trigonal CaAs$_2$O$_6$ (P$\bar{3}$1m)
functional: DFT (PBEsol)
formation enthalpy: -1.90 eV per atom

tetragonal Ir$_2$RhPt (P4mm)
functional: DFT (PBE)
DOS near E$_F$ (about ±0.2 eV): 1.125 states/eV per atom
avg. Fermi velocity v$_F$: 4.664 10⁵ m/s
direction-averaged Drude plasma frequency: 7.493 eV
free-carrier plasma energy in the ab plane: 7.915 eV
intraband plasma energy for polarisation parallel to the c axis: 6.568 eV
directionally averaged resistivity–mean free path product: 4.949 10⁻¹⁶ Ω m²

hexagonal Ca$_7$NiGe (P$\bar{6}$m2), wavelength: 633, thickness: 10
functional: DFT (PBEsol)
a* (+ red, − green): -1
CIELAB b*: 9
metric chroma (C*): 9
solar absorptance α$_s$ (flat surface): 31 %
luminous transmittance in daylight (10 nm film): 60 %
width of the photon-energy range with indefinite permittivity: 0.00 eV

trigonal Cs$_3$RbO$_2$ (P$\bar{3}$m1)
functional: r²SCAN+rVV10
mass density: 4.50 g/cm³
decomposition energy ΔE$_d$ (compound minus competing phases): 21 meV atom⁻¹
cohesion energy: 2.63 eV per atom

cubic CaCd (Pm$\bar{3}$m), with the lattice vectors of SrCd
functional: DFT (PBE)
DOS near E$_F$ (about ±0.2 eV): 0.803 states/eV per atom
avg. Fermi velocity v$_F$: 6.245 10⁵ m/s
Voigt–Reuss–Hill shear modulus: 12.49 GPa
Young's modulus (Voigt–Reuss–Hill average): 28.83 GPa
elastic stiffness coefficient c$_{11}$: 25.93 GPa
elastic stiffness coefficient c$_{12}$: 7.86 GPa

B1 LaBi
functional: DFT (PBEsol)
bulk modulus B: 53 GPa
expt.: bulk modulus 52 GPa (rock salt (B1), powder, high-pressure synchrotron XRD)

orthorhombic UReO$_6$ (Pnma)
functional: r2SCAN meta-GGA
net spin moment: 0.00 Bohr magnetons per atom

tetragonal SrSb$_2$SeF (I4/mmm)
functional: r²SCAN+rVV10
formation enthalpy: -1.79 eV per atom

α-cristobalite SiO2 (P41212)
functional: PBE0@PBE
computed bandgap: 8.17 eV
expt.: SiO2 (amorphous): band gap 9.3 eV (photoconductivity)

tetragonal B$_2$NAs (P$\bar{4}$m2), P = 3 GPa
functional: r2SCAN meta-GGA
volume change: -1.408 %

hexagonal MnScO$_3$ (P6$_3$cm)
functional: HSE06 hybrid DFT
highest magnetic moment on any atom: 3.21 Bohr magnetons
μ$_{0M}$: 0.28 T
energy advantage of parallel spin alignment over the best alternative arrangement: -86 meV per magnetic atom
expt.: ordered moment 4 μB (hexagonal, for Mn, 4.2 K, approximate)

GeBiSbTe₄, neutral missing tellurium atom (VTe) (next to 3 Bi) in a sheet, 28 atoms/cell
functional: HSE06@PBE
computed width of the largest electronic gap close to E$_F$: 0.649 eV
computed energy separation between the highest filled and lowest empty states: 0.649 eV

PtS$_2$, ultrathin sheet, 2L, θ = 180°, S atop S
functional: PET-OMat-S+D3(BJ) (machine-learned potential)
interlayer binding energy E$_b$ of the two sheets: 0.255 J/m2

KLaF4 (P21/m), temperature: 300
functional: Boltzmann equation in PET-MAD, on a structure that the potential relaxed and DFT didn't
Tr(κ$_L$)/3 at 300 K (BTE, ML interatomic potential): 2.12 W m-1 K-1
highest principal lattice thermal conductivity at 300 K from the Peierls–Boltzmann equation with a machine-learned force field: 2.88 W m-1 K-1
lowest directional lattice thermal conductivity at 300 K from the Boltzmann transport equation with a machine-learning interatomic potential: 1.31 W m-1 K-1
ratio of κ$_L$ along the most conductive direction to that along the least conductive at 300 K (Boltzmann transport, ML interatomic potential): 2.20
average isotopically pure lattice thermal conductivity at 300 K (BTE, machine-learning potential): 2.12 W m-1 K-1
MLIP-BTE average phonon linewidth normalized by frequency at 300 K: 4.1 %

TiN
functional: r2SCAN meta-GGA
room-temperature resistivity: 16.9 μΩ cm
expt.: resistivity 25 μΩ cm (bulk)

BaHfS3 (Pnma)
functional: r2SCAN meta-GGA
net spin moment: 0.00 Bohr magnetons per atom

cubic Ca$_2$AuSb (Fm$\bar{3}$m)
functional: HSE06 with spin-orbit coupling
computed bandgap: 0.11 eV

cubic K$_3$AgO (Pm$\bar{3}$m)
functional: HSE06 hybrid DFT
computed minimum direct band gap: 1.49 eV

NaCl-type LuS, +1.5% biaxial strain parallel to (001)
functional: DFT (PBEsol)
basal-plane ρ$_e$-ph at 300 K: 26.22 μΩ cm
phonon contribution to the c-axis resistivity at 300 K: 21.35 μΩ cm
λ: 0.807
electronic mean free path ℓ at 300 K: 3.934 nm

rhombohedral NaLiNb$_2$O$_6$ (R3)
functional: DFT (PBEsol)
atomic volume: 11.3 Å³ per atom

trigonal FeO (P3$_1$21)
functional: r²SCAN+U
net spin moment: 0.00 Bohr magnetons per atom

tetragonal LaVO$_4$ (I4$_1$/amd), temperature: 600
functional: Boltzmann equation in PET-MAD (on a structure that the potential relaxed and DFT didn't)
Tr(κ$_L$)/3 at 600 K (BTE, ML interatomic potential): 3.30 W m-1 K-1
highest principal lattice thermal conductivity at 600 K from the Peierls–Boltzmann equation with a machine-learned force field: 4.50 W m-1 K-1
lowest directional lattice thermal conductivity at 600 K from the Boltzmann transport equation with a machine-learning interatomic potential: 2.70 W m-1 K-1
ratio of κ$_L$ along the most conductive direction to that along the least conductive at 600 K (Boltzmann transport, ML interatomic potential): 1.63
average isotopically pure lattice thermal conductivity at 600 K (BTE, machine-learning potential): 3.30 W m-1 K-1
MLIP-BTE average phonon linewidth normalized by frequency at 600 K: 5.2 %

orthorhombic LaAsSe (Pnma)
functional: DFT (PBE)
computed minimum direct band gap: 0.54 eV

CuSe3Br (Pmna)
functional: r²SCAN+rVV10 with independent particles and HSE06's gap, at long wavelengths
IPA birefringence Δn(0) in the static limit: 0.508
independent-particle refractive index in the long-wavelength limit: 2.69

NaLi3(SO4)2 (P-1)
functional: HSE06 hybrid DFT
computed minimum direct band gap: 7.26 eV
mass density: 2.29 g/cm³
decomposition energy ΔE$_d$ (compound minus competing phases): 38 meV atom⁻¹

Cu3Au-type ZrIr$_3$, under biaxial strain of +3% in the (001) plane, other dimensions fixed
functional: DFT (PBEsol)
basal-plane ρλ: 8.310 10⁻¹⁶ Ω m²
ρ × λ parallel to the c axis: 7.505 10⁻¹⁶ Ω m²
E$_{strain}$: 52.27 meV atom⁻¹
mean biaxial stress (tension positive): 17.01 GPa

vacancy-ordered double perovskite Rb$_2$HfI$_6$
functional: DFT (PBE)
computed lowest direct band-gap energy E$_{dir}$: 2.158 eV

Na2SO3 (P-3)
functional: the RPA on the volume (on PBEsol's orbitals)
V$_0$ (RPA): 13.06 Å³ per atom
expt.: volume 13.10 Å³/atom (diffraction)

NaCo₂F₈ (P1̄, #2)
functional: r²SCAN+U
remark: the magnetic order is undecided
net spin moment: 0.45 Bohr magnetons per atom

monoclinic CsAg$_3$S$_2$ (C2/m), element: Ag, temperature: 600, vacancies: 0
functional: PET-MAD, by classical dynamics
universal-potential MD activation energy Q for silver diffusion in the ideal crystal: 0.62 eV

hexagonal YHg$_2$ (P6/mmm)
functional: PET-MAD-S 1.6 (machine-learned potential)
atomic volume: 23.9 Å³ per atom
expt.: volume 23.23 Å³/atom (diffraction)

tetragonal Lu$_7$Y$_2$Pd$_6$Cu (P4/mmm)
functional: r2SCAN meta-GGA
atomic volume: 21.7 Å³ per atom